formula & symmetry & system & functional & remark & result & expt. \\
\hline
CoAgCu & P2/m, no. 10 & - & r2SCAN & - & density of states within about 0.4 eV of the Fermi level 0.534 states/eV per atom; spin polarisation near the Fermi level -48.73 %; largest spin moment on one atom 2.057 μB & - \\
Cu2InAlSe3S & P1, no. 1 & - & r2SCAN & - & electron Frohlich coupling 0.227; electron polaron binding 7.0 meV; electron polaron mass 0.13 m_e; hole Frohlich coupling 0.600; hole polaron binding 19 meV; mean longitudinal polar phonon 31 meV & - \\
ordered Hf0.5Zr0.5O2 & P21/c, no. 14 & - & r2SCAN & - & energy above hull 52 meV/atom; cohesive energy 7.62 eV/atom; density 7.27 g/cm³; formation energy with spin-orbit coupling -3.718 eV/atom & - \\
Ge3SiO8 & P3221 & holes & r²SCAN + SOC & The holes are so heavy that they may hop rather than move in bands, which the calculation assumes & Seebeck coefficient at 300 K (doping 1e+18 per cm³) 809 μV/K; Seebeck coefficient at 300 K (doping 1e+19 per cm³) 611 μV/K; Seebeck coefficient at 300 K (doping 1e+20 per cm³) 412 μV/K; Seebeck coefficient at 300 K (doping 1e+21 per cm³) 216 μV/K & - \\
Pb3SnTe4 & P4/mmm & - & r2SCAN & - & electronic permittivity 28.24 & Sn0.25Pb0.75Te (alloy, Fm-3m): electronic permittivity 38 (film, 300 K, infrared reflectivity) \\
K3PuSi2O7 & Cmcm, no. 63 & - & r²SCAN+U & - & energy above hull 0.0 meV/atom; density 4.16 g/cm³ & - \\
irarsite (IrAsS) & P213, no. 198 & - & r2SCAN & - & field gradient Vzz (As) 27.1 ×10²¹ V/m²; field gradient's asymmetry (As) 0.00; quadrupole coupling size (As) 204 MHz; highest NQR line (As) 102 MHz; field gradient Vzz (S) 5.04 ×10²¹ V/m²; field gradient's asymmetry (S) 0.00 & - \\
Nb2Mn3Ga & C2, no. 5 & - & r2SCAN & - & quadrupole coupling size (Ga) 11.1 MHz; highest NQR line (Ga) 5.58 MHz & - \\
ordered Sr0.75Ca0.25 & Pm-3m, no. 221 & - & r2SCAN & - & interband ε2 (0.5 eV) 50; interband ε2 (0.75 eV) 29; interband ε2 (1 eV) 24; interband ε2 (1.25 eV) 16; interband ε2 (1.5 eV) 11; interband ε2 (2 eV) 4.4 & - \\
KVHSe2O7 & P21/m, no. 11 & - & r²SCAN+U & - & electrons per atom (filled shells, Se 4p) 2.1; band centre from the valence band top (filled shells, Se 4p) -5.83 eV; electrons per atom (filled shells, O 2p) 4.8; band centre from the valence band top (filled shells, O 2p) -3.71 eV & - \\
CaC2 & I4/mmm, no. 139 & - & r2SCAN & - & electron mass (in the ab plane) 0.57 m_e; electron mass (along c) 0.33 m_e & - \\
C5H7N3 & P212121, no. 19 & - & r²SCAN+rVV10 & - & electron density of states mass 7.8 m_e; effective density of conduction states at 300 K 5.5e+20 per cm³; distance to the next conduction band 0.00 eV; hole mass 5.6 m_e; hole density of states mass 5.9 m_e; effective density of valence states at 300 K 3.6e+20 per cm³ & - \\